DFT results

Task: estimate the r²SCAN result for NaBaHg$_{6}$ (space group P$\bar{6}$m2, hexagonal).
Answer: volume 28 Å³ per atom

Task: estimate the LDA result for CBr$_{4}$ (space group I$\bar{4}$2m, tetragonal) (at 1 GPa).
Answer: volume 25 Å³ per atom
Experiment gives CBr4 (C2/c) at ambient pressure a volume of 31.88 Å³/atom (diffraction).

Task: estimate the r²SCAN result for Cu$_{2}$CoTi$_{3}$S$_{8}$ (space group R$\bar{3}$m, rhombohedral).
Answer: volume 17 Å³ per atom

Task: estimate the r2SCAN+rVV10 result for RuTe$_{2}$ (space group Pa$\bar{3}$, cubic).
Answer: volume 22 Å³ per atom
As measured, it has a volume of 21.75 Å³/atom (diffraction).

Q: What does r2SCAN+rVV10 give for Rb$_{2}$LiInBi$_{2}$ (space group Ibam, orthorhombic)?
A: The volume is 35 Å³ per atom.

Q: What does PBEsol give for Co2Ti4N3 (space group P4/mmm)?
A: The volume is 10 Å³ per atom.

Q: What does r²SCAN give for Rh$_{2}$Pt$_{4}$In$_{5}$Sn$_{3}$ (space group Pm, monoclinic)?
A: The volume is 21 Å³ per atom.

Task: estimate the r²SCAN result for Hf$_{2}$LiGa (space group Fm$\bar{3}$m, cubic).
Answer: volume 18 Å³ per atom

Task: estimate the r²SCAN result for Sc5Ta2B13 (space group Cmcm).
Answer: volume 10 Å³ per atom

Task: estimate the r²SCAN result for LaPdCuZn (space group R3m, rhombohedral) (-1.2% biaxial strain in the (11-20) plane).
Answer: volume 20 Å³ per atom

Task: estimate the r2SCAN+rVV10 result for Li$_{3}$VO$_{4}$·8H$_{2}$O (space group Pc, monoclinic).
Answer: volume 9 Å³ per atom

Q: What does r2SCAN+U give for Cs23Ca3GdNi4F48 (space group Cm)?
A: The volume is 22 Å³ per atom.

Task: estimate the PET-OMAD-S (machine-learned potential) result for La3AlC (space group Pm-3m).
Answer: volume 28 Å³ per atom

Task: estimate the r2SCAN+U result for Zn$_{3}$FeO$_{4}$ (space group Cm, monoclinic).
Answer: volume 12 Å³ per atom

Task: estimate the SevenNet-0 (machine-learned potential) result for Ag$_{5}$Pt (space group Cmmm, orthorhombic).
Answer: volume 18 Å³ per atom

Task: estimate the PBEsol result for LaCmBr3Cl3 (space group P-6) (+1.5% uniaxial strain along [11-20]).
Answer: volume 27 Å³ per atom

Q: What does LDA give for β-BeO?
A: The volume is 7 Å³ per atom.
In the lab, it shows a volume of 6.97 Å³/atom (diffraction).

Task: estimate the r2SCAN+rVV10 result for RbSi5P3 (space group Pmmn).
Answer: volume 23 Å³ per atom

Q: What does r²SCAN give for La2AlTe (space group Cmcm)?
A: The volume is 32 Å³ per atom.

Task: estimate the PBEsol result for Pb2AcNaSe2S2 (space group #44).
Answer: volume 27 Å³ per atom

Q: What does r2SCAN+rVV10 give for CsNpZrTe$_{5}$ (space group Pmma, orthorhombic)?
A: The volume is 35 Å³ per atom.

Q: What does LDA give for BaZnO2 (space group P3121)?
A: The volume is 16 Å³ per atom.
In experiments on it, the volume is 16.84 Å³/atom (diffraction).

Q: What does r²SCAN give for InAlBi$_{2}$ (space group P$\bar{4}$m2, tetragonal)?
A: The volume is 35 Å³ per atom.

Q: What does PBEsol give for TaAu$_{3}$ (space group P$\bar{6}$m2, hexagonal)?
A: The volume is 17 Å³ per atom.

Task: estimate the PBEsol result for CrPd$_{6}$Au$_{2}$ (space group C2/m, monoclinic) (remark: not the ground state).
Answer: volume 15 Å³ per atom

Task: estimate the r²SCAN result for Ru4Al3Si (space group P4/mmm).
Answer: volume 13 Å³ per atom

Q: What does r²SCAN give for LiCuCdGeS$_{4}$ (space group Pna2$_{1}$, orthorhombic)?
A: The volume is 21 Å³ per atom.

Task: estimate the r2SCAN+D3(BJ) result for Ta4MoSe10 (space group Cm).
Answer: volume 22 Å³ per atom

Task: estimate the PBEsol result for KBaP (space group F$\bar{4}$3m, cubic).
Answer: volume 36 Å³ per atom

Q: What does r²SCAN give for Mg$_{3}$Pd$_{3}$Zn$_{2}$ (space group R3m, rhombohedral)?
A: The volume is 15 Å³ per atom.

Q: What does r²SCAN give for Y$_{3}$Ni$_{4}$Ge$_{4}$ (space group Immm, orthorhombic)?
A: The volume is 17 Å³ per atom.

Task: estimate the r²SCAN result for Pt$_{4}$Ge (space group Cmmm, orthorhombic).
Answer: volume 16 Å³ per atom